First-principles data

S (elemental sulfur) in P21/c, no. 14 (under biaxial strain of -3.6% in the (100) plane, other dimensions fixed) was studied in HSE06+D3(BJ), where its computed E_g^dir equals 3.291 eV.
AlB3N2P2 in Cm, no. 8 was studied in HSE06+D3, where its computed E_g^dir equals 3.061 eV and its 50th-percentile optical transition energy equals 7.349 eV.
Within HSE06, NaClF in I4/mmm, no. 139 is found to have a computed E_g^dir of 3.670 eV.
The (110) surface of K3BAs2 in C2/c (19.0 Å film) was studied in r2SCAN, where its computed E_g^dir equals 1.862 eV.
Within r2SCAN+D3(BJ)-ATM, VNO2F6 in Cmmm, no. 65 (under an applied pressure of 3 GPa) is found to have a computed E_g^dir of 3.546 eV.
NbIn3O4 in Imm2, no. 44 was studied in HSE06, where its computed E_g^dir equals 2.474 eV.
Within HSE06, In2AgAsSe2 in I-4m2, no. 119 is found to have a computed E_g^dir of 0.572 eV.
Within DD-PBE0+SOC, Tl3AsO4 (thallous arsenate) in P63, no. 173 is found to have a computed E_g^dir of 4.039 eV.
Bi2WO6 (bismuth tungsten oxide) in C2/m, no. 12 ([010] axis strained uniaxially by -4.5%) was studied in B1WC, where its computed E_g^dir equals 3.283 eV.
ZnMg4O5 in I4/mmm, no. 139 (under an applied pressure of 3 GPa) was studied in DD-r2SCANH, where its computed E_g^dir equals 7.233 eV.
Hf2IClBr4 in Pm, no. 6 was studied in r2SCAN, where its computed E_g^dir equals 0.404 eV.
Si7C in P-4m2 (-1.6% biaxial strain in the (110) plane) was studied in LAK (remark: doubtful: the gap is so narrow that the bands may be crossed or inverted), where its computed E_g^dir equals 0.122 eV.
AgLa3O6 in P2/m, no. 10 was studied in HSE06, where its computed E_g^dir equals 2.615 eV and its hole conductivity effective mass (directional harmonic mean) equals 3.107 mₑ.
Within LDA, GeSi5 in P3m1, no. 156 ([11-20] axis strained uniaxially by -1.2%) (remark: doubtful: the gap is so narrow that the bands may be crossed or inverted) is found to have a computed E_g^dir of 0.729 eV.
Zn2RbCl5 in C2, no. 5 was studied in HSE06, where its computed E_g^dir equals 5.667 eV.
Mg4S2I3Br in Cm, no. 8 was studied in GW (G0W0@r2SCAN), where its computed E_g^dir equals 4.311 eV.
ScGaAl2N4 in P2/m was studied in DD-r2SCANH, where its computed E_g^dir equals 3.288 eV.
Within PBEsol+D3(BJ), SiCN2 in Pmn21, no. 31 (biaxial ε_∥ = +2%, (001) plane) is found to have a computed E_g^dir of 1.911 eV.
Al3AgP2Se2 in P-4m2, no. 115 was studied in LDA, where its computed E_g^dir equals 1.200 eV.
Al2In2CaBaTe8 in P422, no. 89 (under biaxial strain of -3% in the (001) plane, other dimensions fixed) was studied in DD-PBE0+SOC, where its computed E_g^dir equals 1.397 eV.
Within vdW-DF-cx, Mg2SeTe in R3m, no. 160 (biaxial ε_∥ = -3.6%, (0001) plane) is found to have a computed E_g^dir of 1.670 eV.
HfNb3S6 in R-3 was studied in r2SCAN, where its computed E_g^dir equals 0.677 eV.
Within HLE17, BaS3 (barium trisulfide) in P-421m, no. 113 is found to have a computed E_g^dir of 2.183 eV. Experimentally, BaS3 (P-421m) has an optical gap of 2.6 eV (give or take 0.1, at room temperature, from a Tauc plot of transmittance, on a polycrystalline film).
Within HSE06, Ba3AsCl3 in Pm-3m (on the lattice of Sr3AsCl3) is found to have a computed E_g^dir of 1.072 eV.